When TcAc6O12 (#148) is calculated with DFT-r2SCAN, the ⟨q_Bader⟩(Ac) is 2.25 e, the ⟨q_Bader⟩(Tc) is 2.53 e and the ⟨q_Bader⟩(O) is -1.34 e.

We ran DFT-r2SCAN on Co2FeHf4 (#166) and found that its magnetic moment per atom is 0.00 μB per atom.

We ran r²SCAN+rVV10 on In2S3 (Imm2) and found that its first-order pressure coefficient of the electronic gap is 11.5 meV/GPa, its computed slope of E_g versus the natural logarithm of volume is -0.33 eV, its computed V(∂E_g^dir/∂V) is -0.12 eV and its bulk modulus is 29.0 GPa. When In2S3 (I41/amd) is measured, the bulk modulus is 57 GPa (powder, 300 K, synchrotron X-ray diffraction in a diamond anvil cell). When In2S3 (spinel, Fd-3m) is measured, the pressure slope of the gap is 76 meV/GPa (298 K, indirect gap, optical absorption).

We ran HSE06+D3(BJ) on a Te atom occupying an I lattice site in SbSI (#12) (on 1 of 12 sublattice sites) and found that its computed largest energy gap near the Fermi level is 1.055 eV, its net spin magnetic moment per cell is 1 μB and its largest atomic spin magnetic moment is 0.550 μB. Experimentally, undoped SbSI (Pnma) has a band gap of 1.88 eV.

We ran r²SCAN+rVV10 on the (001) Y3SiTe2 surface (#71) (outermost layer Te, subsurface Y) and found that its vacuum work function is 3.19 eV.

We ran DFT-r2SCAN on Ga2ZnSeS3 (#1) and found that its m_h at 20° to [001] is 0.33 m_0, its hole effective mass at 21° from the a* axis is 2.4 m_0 and its hole effective mass at 25° from [1−10] is 2.7 m_0.

We ran r²SCAN+rVV10 on a neutral vacancy on the La sublattice in AgLaSb2 (#129) (La-rich regime) and found that its formation energy E_f is 5.48 eV.

When the (10-11) surface of CuNbO3 (R-3c) is calculated with DFT-r2SCAN (remark: may be polar), the γ_surf is 0.99 J/m2.

We ran DFT-HSE06 on SnGe2SiSeS7 (P1) and found that its average volume per atom is 25.9 Å3/atom.

When Ag3P11 (#8) is calculated with HSE06 with spin–orbit coupling, the σ/τ in the direction of maximum conductivity at zero doping and T = 900 K is 0.0015 ×10¹⁸ per Ω m s, the relaxation-time-normalized conductivity at 900 K (undoped, second-highest principal value) is 0.00093 ×10¹⁸ per Ω m s and the undoped σ/τ along the least conducting axis at 900 K is 0.00065 ×10¹⁸ per Ω m s.

We ran DFT-r2SCAN on GaSrF5 (#15) and found that its splitting of the top two valence bands is 0.00 eV.

When U2K5O4F9 (#15) is calculated with DFT-r2SCAN, the ⟨q_Bader⟩(K) is 0.90 e, the ⟨q_Bader⟩(U) is 3.18 e, the ⟨q_Bader⟩(O) is -0.99 e and the ⟨q_Bader⟩(F) is -0.77 e.

We ran r²SCAN+rVV10 on TlCuTiTe3 (P21/m) and found that its ⟨q_Bader⟩(Tl) is 0.50 e, its ⟨q_Bader⟩(Cu) is 0.15 e, its ⟨q_Bader⟩(Ti) is 1.50 e and its ⟨q_Bader⟩(Te) is -0.72 e.

We ran r²SCAN+U+rVV10 on the (011) CoC8O4F4·4H2O surface (#2) (outermost layer F, subsurface H) and found that its directionally averaged tensile surface stress is 0.5 N/m.

We ran DFT-PBEsol on the (11-20) GaRhSr2 surface (#160) (film thickness 10.7 Å) and found that its computed band gap is 0.00 eV.

When ZnRhMnCr (#216) is calculated with DFT-r2SCAN, the computed band gap is 0.00 eV.

When SnCdLu (#139) is calculated with DFT-r2SCAN, the average volume of lutetium atoms by Bader partitioning is 17.2 Å3, the average volume of cadmium atoms by Bader partitioning is 22.0 Å3 and the average volume of tin atoms by Bader partitioning is 33.5 Å3.

When L21 TiCo2Mn is calculated with DFT (LDA), the average volume per atom is 11.4 Å3/atom.

When GaLaSrS4 (#11) is calculated with r²SCAN+rVV10 (remark: has imaginary modes), the largest imaginary phonon frequency is -58 cm-1, the maximum phonon frequency is 405 cm-1 and the frequency of the uppermost LO branch as q → 0 is 405 cm-1.

We ran DFT-HSE06 on ordered Cs2Mg0.5Cd0.5Si (#12) and found that its computed band gap is 0.71 eV.

We ran DFT-r2SCAN on Zn2Cu2La2CaSi4 (#71) and found that its unscreened plasma frequency is 2.69 eV, its Fermi velocity v_F (rms) is 4.06 ×10⁵ m/s, its ρ_0 × λ is 29.9 ×10⁻¹⁶ Ω m², its lowest Drude plasma frequency is 1.39 eV, its plasma frequency along the direction where it is highest is 3.48 eV and its product of resistivity and electron mean free path along the most favourable axis is 20.1 ×10⁻¹⁶ Ω m².

We ran r²SCAN+rVV10 on La4GeS3 (#166) and found that its formation enthalpy is -2.09 eV atom⁻¹.

When C12H16BrFN2Pd (P-1) is calculated with r²SCAN+rVV10, the computed E_g^dir is 3.43 eV.

We ran r²SCAN+rVV10 on RbHgSbCl6 (P312) and found that its distance to the convex hull is 61 meV atom⁻¹, its E_coh is 2.61 eV atom⁻¹, its calculated density is 3.57 g/cm³ and its DFT+SOC formation energy is -1.241 eV atom⁻¹.